crystal, space group, system, method, remark, result, measured
RhIr2Ga4, I4/mmm, -, r2SCAN, -, volume 15.2 Å³/atom, -
α-uranyl hydroxide, -, holes, HSE06 + SOC, -, maximum power factor divided by relaxation time at room temperature with a Seebeck coefficient magnitude of at least 100 μV/K 5.4 ×10¹⁰ W/(m K² s), -
Lu3Si7, Cmmm, -, PBEsol, without LO-TO splitting, highest Γ-point phonon frequency 431 1/cm, -
AcS2, P21/c, -, r2SCAN + SOC, -, r²SCAN bandgap including SOC 1.28 eV, -
AsGa4InSb4, Imm2, "(100) face, 4.3 Å film", HSE06, -, valence band maximum below the vacuum level 5.29 eV, -
Dy2S4Sr, Pnma, at 600 K, r2SCAN, -, size of cubic forces relative to harmonic forces in per cent for classical thermal motion 25; percentage of the inverse lifetime of heat-carrying phonons due to four-phonon collisions 14; coherence contribution to lattice thermal conductivity in percent 20, -
BiCl6Ir, C2, -, r2SCAN+rVV10, -, electron effective mass 1.80 mₑ, -
Ti2VW, F-43m, -, r2SCAN, -, V atomic magnetic moment μ(V) 1.13 μB; W atomic magnetic moment μ(W) -0.44 μB, -
LiSSeV, P63mc, -, r2SCAN, -, absolute value of eQV_zz/h at the sulfur nucleus 3.96 MHz; highest NQR transition frequency for S 1.98 MHz, -
Cu4TiS4, I-42m, at 300 K, r2SCAN, -, κ_L along a 3.9 W/(m·K); lattice thermal conductivity κ_l in the b direction 3.9 W/(m·K); κ_L along c 3.0 W/(m·K), -
Br6InK3Na2, C2/m, -, r2SCAN+rVV10 shifted to the HSE06 gap, -, refractive index n_b at 589 nm 1.82; 589 nm refractive index along an indicatrix axis inclined at 34° to a 1.82; n(589 nm) at 46° from c 1.84, -
GdPSe2S2, P-1, -, r2SCAN+rVV10, -, m_e* at 16° from b 0.80 mₑ; effective electron mass at 24° to the a* axis 1.0 mₑ; electron effective mass m_e* at 19° from c 2.9 mₑ, -
LiGaSi2O6, P21/c, -, r2SCAN, -, volume 10.1 Å³/atom, "volume = 10.07 Å³/atom (265 K, diffraction)"
KCa(NH2)3, P21/c, -, r2SCAN, -, calculated E_g (direct) 2.80 eV, -
ErAs(100) covered by ZrN(100), -, -, r2SCAN+rVV10, -, work of separation (WoS) 1.21 J/m2; shortest interatomic distance across the interface 2.77 Å; contact potential difference V_CPD -1.94 eV, -
AlKO6Zr2, Pmmm, -, PBEsol, -, electron effective mass 0.61 mₑ, -
CdS3Zn2, Cc, -, r2SCAN, -, shear elastic modulus 28 GPa; Young modulus 74 GPa, -
Ga3Zr, I4/mmm, (116) face, r2SCAN, -, surface formation energy 0.95 J/m2, -
Tl2TiBr2Cl4, C2/m, -, r2SCAN+rVV10, -, E_hull 2 meV/atom; cohesive energy E_c 3.50 eV per atom; density 5.20 g/cc; SOC-corrected formation energy -1.477 eV per atom, -
amorphous zirconium barium oxynitride (Zr0.85Ba0.15O1.345N0.336), -, -, r2SCAN+rVV10, a learned potential made the glass; this method failed its lab check; its conductivities tend to be low, κ_AF(600 K) 0.984 W/(m·K), -
Ba3CrO9Zr2, C2/m, -, r2SCAN+U shifted to the HSE06 gap, -, calculated excess of the optical onset over the energy gap 0.64 eV; threshold energy for direct absorption of 10 per micrometer 3.61 eV; optical absorption coefficient for vertical transitions at a wavelength of 589 nm 0.00 per μm; limiting efficiency of a 0.5-micrometre-thick solar cell based on the direct absorption spectrum 6.0 %, -
Ba2Zr7O16, R-3, neutral O vacancy, r2SCAN, -, energy to create a vacancy of the most electronegative constituent 6.26 eV; change in net magnetic moment per vacancy 0.00 μB, -
ScSn2, I41/amd, -, r2SCAN, -, B_0 69 GPa, -
In2O7Ti2, C2/m, -, r2SCAN, -, O a-axis RMS displacement at 298 K 0.088 Å; r.m.s. amplitude of vibration of oxygen parallel to the b axis at 298 K 0.109 Å; u_rms of O along c at 298 K 0.105 Å, -
GaMnRh, P63/mmc, -, r2SCAN + SOC, -, m_L(Rh) with spins along the c direction 0.006 μB; rhodium orbital moment m_orb for S ∥ a 0.005 μB, -
Pt5V3, Amm2, -, MACE-MPA-0 (machine-learned potential), -, Hill shear modulus 86.78 GPa; VRH-averaged elastic modulus E 230.1 GPa; highest zone-center phonon frequency of the computed cell 199.6 1/cm; Poisson's ratio (Voigt–Reuss–Hill average) 0.326; longitudinal sound velocity v_l (polycrystalline) 4.585 km/s; S-wave velocity of the polycrystalline material 2.330 km/s, -
C20H20F6PS12, P1, -, r2SCAN+rVV10, -, electric field gradient V_zz at P 0.39 ×10²¹ V/m²; η_Q(P) 0.37, -
AlPRu3Y, P-6m2, -, PET-OMat-S (machine-learned potential), -, B_0 164 GPa, -
AsCuIn2S2, I-4m2, -, Boltzmann equation in r2SCAN, without scattering by electrons, "lattice thermal conductivity anisotropy ratio κ_max/κ_min at room temperature (BTE, r2SCAN) 1.37; lattice thermal conductivity along the least conductive direction at room temperature (BTE, r2SCAN) 4.95 W/(m·K); average lattice thermal conductivity at room temperature from the Boltzmann transport equation with r2SCAN 6.15 W/(m·K)", -
a-Ca0.4Al0.33Si0.27O1.44, -, -, r2SCAN with HSE06's shift, a learned potential made the glass, calculated Tauc gap energy E_T 5.89 eV; refractive index at 633 nm 1.663, -
CaVZnF6, P312, -, PBEsol, -, largest local magnetic moment (spin contribution) 2.356 μB, -
ilmenite-type zinc metagermanate, R-3, -, "a model fitted to full electron-phonon transport (PBEsol, on bands fitted to HSE06's)", -, "peak directionally averaged thermoelectric power factor for electrons, predicted by a model fit to full matrix elements 4.0 μW/(cm K²)", -